First-principles data

r²SCAN+rVV10 predicts that TiSiO₄ (space group I4₁md) has a cell volume per atom of 9 Å^3/atom.
r²SCAN + SOC predicts that MoYN₃ (space group Ama2) (remark: The undoped crystal's own electrons and holes change the coefficient by 10 μV/K or more up to 10¹⁸ per cm³ at 900 K, and the second set's often at heavier doping and lower temperature too. Those values hang on the gap, and on giving electrons and holes the same relaxation time. r2SCAN usually makes a gap too narrow. HSE06 gives these bands a gap of 1.98 eV) has an intrinsic a-axis conductivity per unit relaxation time (σ_a/τ) at T = 600 K of 0.00014 ×10¹⁸ per Ω m s, an intrinsic a-axis conductivity per unit relaxation time (σ_a/τ) at T = 900 K of 0.013 ×10¹⁸ per Ω m s, a b-axis electrical conductivity per relaxation time σ/τ of the undoped material at 600 K of 4.4e-06 ×10¹⁸ per Ω m s, a b-axis electrical conductivity per relaxation time σ/τ of the undoped material at 900 K of 0.00037 ×10¹⁸ per Ω m s, an intrinsic c-axis conductivity per unit relaxation time (σ_c/τ) at T = 600 K of 5.5e-05 ×10¹⁸ per Ω m s and an intrinsic c-axis conductivity per unit relaxation time (σ_c/τ) at T = 900 K of 0.0056 ×10¹⁸ per Ω m s.
DFT (r2SCAN) gives RbPaO2S (space group P4mm) an E_hull of 55 meV/atom, an E_coh of 5.97 eV per atom, a calculated density of 6.12 g cm⁻³ and a formation enthalpy with spin-orbit coupling of -2.837 eV per atom.
PET-OMAD-S (machine-learned potential) predicts that Ta2Au3 (space group I4/mmm) (+1% uniaxial strain along [100]) has an energy difference ΔE with respect to the unstrained lattice of 0.502 meV/atom and a stress along the uniaxial loading direction (positive for tension) of 1.024 GPa.
r²SCAN+rVV10 predicts that AgEu₂Te₄ (space group P4̄m2) has an Ag 4d PDOS per atom integrated over occupied states of 9.8, an occupied Ag 4d band center relative to the Fermi level of -4.67 eV, a Eu 5d PDOS per atom integrated over occupied states of 1.7, a Eu 4f PDOS per atom integrated over occupied states of 6.8, an occupied Eu 4f band center relative to the Fermi level of -0.29 eV and a Te 5s PDOS per atom integrated over occupied states of 1.7.
DFT (r2SCAN) predicts that TiCa₄N₄ (space group P1̄) has an a-axis lattice thermal conductivity at 300 K (r2SCAN, phonon BTE) of 4.95 W m-1 K-1, a lattice thermal conductivity along the b axis at 300 K (BTE, r2SCAN) of 4.53 W m-1 K-1, a c-axis κ_lat at 300 K from first-principles Boltzmann transport (r²SCAN) of 4.43 W m-1 K-1, a r2SCAN BTE mean free path Λ_50 at 50% thermal conductivity accumulation at 300 K of 27.3 nm, an isotope-pure κ_ph at T = 300 K, averaged over directions (BTE, r2SCAN) of 4.77 W m-1 K-1 and a four-phonon contribution to the total scattering rate of heat-carrying phonons at 300 K (BTE, r2SCAN) of 6.7 %.
DFT (r2SCAN) gives Al₃Pd₂CoHf₃ (space group P6̄2m) an orbital-resolved DOS at E_F for Hf 5d (eV⁻¹ per Hf atom) of 0.75, an orbital-resolved DOS at E_F for Co 3d (eV⁻¹ per Co atom) of 1.10, an orbital-resolved DOS at E_F for Pd 4d (eV⁻¹ per Pd atom) of 0.19 and an orbital-resolved DOS at E_F for Al 3p (eV⁻¹ per Al atom) of 0.52.
DFT (r2SCAN) predicts that the (001) face of Ir₂La₅O₁₂ (space group C2/m) (terminated by a half layer of Ir over 2 O, from the bulk band edges) has a surface ionization potential of 5.3 eV.
DFT (r2SCAN) gives Sn₂Pd₃Sb (space group Cmcm) an unscreened plasma frequency of 5.41 eV, an RMS Fermi velocity of 7.11 ×10⁵ m/s, a bulk resistivity × electron mean free path of 13.6 ×10⁻¹⁶ Ω m², a smallest principal plasma frequency of 5.30 eV, a maximum plasma energy ħω_p of 5.55 eV and a figure of merit ρλ along the optimal transport axis of 11.3 ×10⁻¹⁶ Ω m².
r²SCAN+U shifted to the HSE06 gap predicts that RbCrS₂O₈ (space group P3̄) has a static refractive index n(0) of 1.65, a high-frequency relative permittivity of 2.71, a n(589 nm) of 1.67, a static electronic birefringence of 0.003, a refractive-index anisotropy at 589 nm of 0.003 and a constringence of 48.
DFT (r2SCAN) predicts that Th₃La₂Ge₅ (space group R3̄m) has an average energy of a set of vacancies of 1.53 eV.
DFT (r2SCAN) gives In₄Ag₃Sr₂Ge (space group P4̄m2) an enthalpy of formation of -0.3 eV per atom.
DFT-PBEsol gives Zr2RuSi2 (space group Immm) (-1% uniaxial strain along [001]) a wavenumber of the lowest-lying optical phonon at the Brillouin zone centre (negative if imaginary) of 151.2 1/cm.
r²SCAN+rVV10 predicts that FeN₂F₂ (space group C2/m) has a V_zz at the F nucleus of -4.96 ×10²¹ V/m² and a (V_xx − V_yy)/V_zz at the F site of 0.31.
DFT (r2SCAN) predicts that AgCu₁₀La (space group Pmmm) has an Ag 4d PDOS per atom integrated over occupied states of 9.9 and an occupied Ag 4d band center relative to the Fermi level of -4.64 eV.
DFT (r2SCAN) gives Ba₃O₄ (space group C2/m) a calculated density of 5.81 g cm⁻³, a formation energy with respect to competing phases of 4 meV/atom and an E_coh of 4.96 eV per atom.
HSE06 + SOC predicts that hole transport in YPSe₃S (space group P1̄) has a 900 K Seebeck coefficient when doped to 1e+18 carriers per cubic centimeter of 740 uV/K, a 900 K Seebeck coefficient when doped to 1e+19 carriers per cubic centimeter of 541 uV/K, a 900 K Seebeck coefficient when doped to 1e+20 carriers per cubic centimeter of 345 uV/K and a 900 K Seebeck coefficient when doped to 1e+21 carriers per cubic centimeter of 163 uV/K.
DFT (r2SCAN) predicts that Al₂Pd₅U (space group I4/mmm) has an ε′(633 nm) of 4.8 and an ε_2 at 633 nm of 15.
G0W0@r²SCAN (with r²SCAN's spin-orbit coupling added) gives ScSr₂SbO₆ (space group P2₁/c) a theoretical G0W0+SOC direct band gap of 6.57 eV and a theoretical minimum direct gap minus fundamental gap from G0W0 with spin-orbit coupling of 0.00 eV.
DFT (r2SCAN) gives amorphous Co59Ta20Fe15B6 (remark: a learned potential made the glass) an isochoric specific heat capacity from harmonic phonons at 100 K of 0.174 J/(g K), an isochoric specific heat capacity from harmonic phonons at 150 K of 0.228 J/(g K), an isochoric specific heat capacity from harmonic phonons at 200 K of 0.257 J/(g K), an isochoric specific heat capacity from harmonic phonons at 250 K of 0.273 J/(g K), an isochoric specific heat capacity from harmonic phonons at 300 K of 0.283 J/(g K) and an isochoric specific heat capacity from harmonic phonons at 400 K of 0.295 J/(g K).
r²SCAN+U+rVV10 predicts that CdCo2Br6 (space group C2/m) has a DOS effective mass m*_DOS (holes) of 5.0 mₑ, an effective density of states for holes at T = 300 K of 2.8e+20 cm⁻³ and a VB1–VB2 splitting in the spin channel of the VBM of 0.02 eV.
r²SCAN+rVV10 gives HgLaRbS₃ (space group Cmcm) a V_zz at the Rb nucleus of 0.50 ×10²¹ V/m², a (V_xx − V_yy)/V_zz at the Rb site of 0.75, a size of the Rb NMR quadrupolar coupling C_Q of 1.61 MHz, a highest Rb NQR frequency of 0.874 MHz, a V_zz at the La nucleus of -4.75 ×10²¹ V/m² and a (V_xx − V_yy)/V_zz at the La site of 0.82.
Experiment gives WB (I41/amd) a superconducting temperature of 4.3 K (by magnetic measurements). PBEsol + SOC predicts that MoB-type WB has an electron–phonon coupling constant λ of 0.46, a percentage of the electron-phonon coupling constant λ from the three lowest branches of 27 %, a critical temperature for superconductivity of 1.1 K, a T_c^aniso of 1.2 K, a McMillan T_c of 1.3 K and a Tc (Allen-Dynes) of 1.3 K.
DFT (r2SCAN) predicts that UPd2Si2 (space group I4/mmm) (+3.6% biaxial strain in the (001) plane) has a magnetization M of 0.0 μB per atom.
DFT (r2SCAN) predicts that Ga₁₀CoLa₂ (space group I4/mmm) has a Ga 4s PDOS per atom integrated over occupied states of 1.0, an occupied Ga 4s band center relative to the Fermi level of -6.77 eV, a Ga 4p PDOS per atom integrated over occupied states of 2.1 and an occupied Ga 4p band center relative to the Fermi level of -3.61 eV.
DFT (r2SCAN) gives Pd₂Ti (space group I4/mmm) (remark: elastically unstable) a calculated density of 9.48 g cm⁻³.
hybrid DFT (HSE06) predicts that a randomly substituted solid solution of Cu₀.₈₇₅Ag₀.₁₂₅GaSe₂ (space group I4̄2d) has a bandgap calculated with spin–orbit coupling (SOC) of 1.30 eV and a theoretical band gap bowing parameter of 0.30 eV.
hybrid DFT (HSE06) predicts that the complex formed by Si replacing La and N replacing O in hexagonal La₂O₃ (remark: N_O–Si_La(+6) may not be converged; the host may rearrange around N_O(+7); N_O(+7) may not be converged) has a pair binding energy (Fermi level at the host's own trapped hole's level, > 0 is attractive) of 0.29 eV.
r²SCAN+U gives Co₃O₂F₄ (space group P1̄) an effective mass of holes at an angle of 21° to [11̄1̄] of 6.1 mₑ, an effective mass of holes at an angle of 18° to [111̄] of 9.5 mₑ and an effective mass of holes at an angle of 21° to [111] of 19 mₑ.
DFT (r2SCAN) gives SnP₂O₇ (space group P2₁/c) (at a temperature of 300 K) an a-axis lattice thermal conductivity of a single 100 nm grain of 2.1 W m-1 K-1, an intragrain lattice thermal conductivity along b for a grain size of 100 nm of 2.1 W m-1 K-1 and a κ_L along c in a single 100 nm grain of 2.1 W m-1 K-1.
When Ga2S3 (Cc) is measured, the density is 3.7 g/cm³ and the bulk modulus is 47 GPa (powder, high-pressure X-ray diffraction). DFT (r2SCAN) gives monoclinic Ga2S3 (space group Cc) an elastic shear modulus of 26.6 GPa, an elastic modulus (E) of 64.6 GPa, a ν of 0.21, a calculated density of 3.56 g cm⁻³, a K of 36.2 GPa and a universal anisotropy of 0.39.
DFT-PBEsol gives Co₃KCs₂Se₆ (space group C2/m) ((100) in-plane biaxial strain of +2.4%, no out-of-plane cell relaxation) a wavenumber of the lowest-lying optical phonon at the Brillouin zone centre (negative if imaginary) of 35.04 1/cm.